DFT results

With PET-OMAD-S+D3(BJ) (machine-learned potential), we obtain for a 2D form of WSSe (#160) (number of layers: 4) an energy of cleavage of 0.97 J m⁻². With r2SCAN, we obtain for RbBeF3 (P212121) a ΔEf of -3.38 eV/atom. With r2SCAN, we obtain for PtZr (#221) a volumetric mass density of 12.74 g/cm³, a cohesive energy Ec of 6.66 eV/atom and a DOS(EF) of 0.945 per eV per atom. With r²SCAN+rVV10, we obtain for Cs2B2S3O13 (P21/c) a static relative permittivity of 5.7. Calculations on CuWO4 (copper tungstate) (#2) with PBE yield a volumetric mass density of 7.19 g/cm³, an E_compound − E_competing phases of 50 meV/atom and a cohesive energy Ec of 5.66 eV/atom. When it is measured, the density is 7.5 g/cm³ (298 K). With r2SCAN, we obtain for KAcO2 (I41/amd) a high-frequency dielectric constant ε∞ of 3.50, a lowest optical phonon frequency of 34 cm⁻¹, a highest zone-centre vibrational frequency including the LO shift of 462 cm⁻¹ and a K vibrational wavenumber (in phase with its own images) of 166 cm⁻¹. Calculations on LuSrO2F (#164) with r2SCAN yield a volumetric mass density of 7.24 g/cm³, an E_compound − E_competing phases of 117 meV/atom and a cohesive energy Ec of 6.24 eV/atom. Calculations on ThTi2O6 (C2/m) with r²SCAN+rVV10 (remark: without LO-TO splitting) yield a top zone-centre optical mode of 769 cm⁻¹. Experiment gives it a highest zone-centre phonon of 765 cm⁻¹ (brannerite (monoclinic), ceramic, Raman spectroscopy). With r²SCAN+rVV10, we obtain for Zn4KP3 (#166) a volumetric mass density of 4.16 g/cm³, an E_compound − E_competing phases of -3 meV/atom and a cohesive energy Ec of 2.68 eV/atom. With r2SCAN, we obtain for BaB6 (barium hexaboride) (#221) a ΔEf of -0.50 eV/atom. Experimentally, BaB6 (Pm-3m) has a formation enthalpy of -79.6 kcal/mol (298 K). Calculations on TcAsP3 (#2) with r2SCAN yield a volumetric mass density of 5.27 g/cm³, an E_compound − E_competing phases of 16 meV/atom and a cohesive energy Ec of 4.26 eV/atom. With PBEsol, we obtain for GaAlSc6Y2N10 (#1) (remark: doubtful: the gap is so narrow that the bands may be inverted) a direction-averaged hole mass mh (harmonic mean) of 0.464 mₑ. Calculations on the (100) surface of HfTi3 (Imm2) (9.0 Å film) with r2SCAN yield an electronic density of states near the Fermi level (within about 0.2 eV) of 0.818 states/eV per atom. With HSE06, we obtain for CsK3O2 (R-3m) a magnetic moment per atom of 0.00 Bohr magnetons per atom. With r²SCAN+U, we obtain for PtNi2Mg4O8 (#139) an E(lowest non-FM order) − E(FM) of -115 meV per magnetic atom. With PET-OMat-S (machine-learned potential), we obtain for rhombohedral Al4C3 (R-3m) (-2.4% biaxial strain in the (0001) plane, other dimensions held) a frequency of the lowest Γ-point optical mode (negative values denote imaginary frequencies) of 158.2 cm⁻¹.